RbZnAs (space group P63/mmc) | DFT-PBEsol (remark: without LO-TO splitting) | top zone-centre optical mode 238 cm^-1
C54-titanium disilicide, under biaxial strain of -1.2% in the (001) plane | DFT-HSE06 (remark: without LO-TO splitting) | top zone-centre optical mode 449 cm^-1
Ca2CdNSb (space group P4/mmm) | DFT-HSE06 (remark: without LO-TO splitting) | top zone-centre optical mode 466 cm^-1
Ta3Ni4 (space group I4/mmm) | MACE-MPA-0 (machine-learned potential) (remark: without LO-TO splitting) | top zone-centre optical mode 187 cm^-1
manganese titanate (space group Cmcm) | r2SCAN+U (remark: without LO-TO splitting) | top zone-centre optical mode 914 cm^-1; vs experimental value: MnTiO3 (ilmenite, R-3): highest zone-centre phonon = 684 cm⁻¹ (ceramic, 300 K, Raman spectroscopy)
CsKNaYCl6 (space group F-43m) | DFT (LDA) (remark: without LO-TO splitting) | top zone-centre optical mode 310 cm^-1
potassium hexafluorotantalate (space group P42/mcm), lattice fixed to that of AgTaF6 | DFT-r2SCAN (remark: without LO-TO splitting) | top zone-centre optical mode 729 cm^-1
ZrAu2 (space group I4/mmm), on the lattice of NbAu2 | MACE-MPA-0 (machine-learned potential) (remark: without LO-TO splitting) | top zone-centre optical mode 195 cm^-1
C5H9N2NaO6 (space group P-1) | r2SCAN+rVV10 (remark: without LO-TO splitting) | top zone-centre optical mode 3629 cm^-1
ZrPd3B (space group Pm-3m) | DFT-r2SCAN (remark: without LO-TO splitting) | top zone-centre optical mode 479 cm^-1
ordered TiS1.5Se0.5 (space group P-3m1), lattice fixed to that of Hf2S3Se | rVV10 (remark: without LO-TO splitting) | top zone-centre optical mode 303 cm^-1
Cu2AuIn (space group P4/mmm) | DFT-HSE06 (remark: without LO-TO splitting) | top zone-centre optical mode 179 cm^-1
BaCa3(CO3)4 (space group R32) | DFT-r2SCAN (remark: has imaginary modes; without LO-TO splitting) | top zone-centre optical mode 1483 cm^-1
Zn(N3)2 (space group C2) | DFT-r2SCAN (remark: without LO-TO splitting) | top zone-centre optical mode 2230 cm^-1
InSb3SeTe5 (space group R3m), on the lattice of BiSb3SeTe5 | r2SCAN+D3(BJ) (remark: without LO-TO splitting) | top zone-centre optical mode 176 cm^-1
Nb2Ta (space group C2/m), uniaxial strain ε = +1% along [100] | DFT-HSE06 (remark: without LO-TO splitting) | top zone-centre optical mode 192 cm^-1
VIr3 (space group Pm-3m) | PET-OMAD-S (machine-learned potential) (remark: without LO-TO splitting) | top zone-centre optical mode 183 cm^-1
SrSn2N2 (space group R-3m) | rev-vdW-DF2 (remark: without LO-TO splitting) | top zone-centre optical mode 499 cm^-1
Rb2AuI (space group R-3m) | DFT-PBEsol (remark: without LO-TO splitting) | top zone-centre optical mode 84 cm^-1
V2GeC (space group P63/mmc) | r2SCAN+rVV10 (remark: without LO-TO splitting) | top zone-centre optical mode 671 cm^-1
MgSn4Te5 (space group R-3m) | r2SCAN+rVV10 (remark: without LO-TO splitting) | top zone-centre optical mode 203 cm^-1
BaTiPb2O6 (space group P4mm) | PBEsol0 (remark: without LO-TO splitting) | top zone-centre optical mode 828 cm^-1
BaZnMnF6 (space group P312) | r2SCAN+U (remark: has imaginary modes; without LO-TO splitting) | top zone-centre optical mode 428 cm^-1
R-phase bismuth ferrite | DFT-HSE06 (remark: without LO-TO splitting) | top zone-centre optical mode 675 cm^-1; vs experimental value: highest zone-centre phonon = 598.84 cm⁻¹ (R3c, E mode, highest Raman-active mode)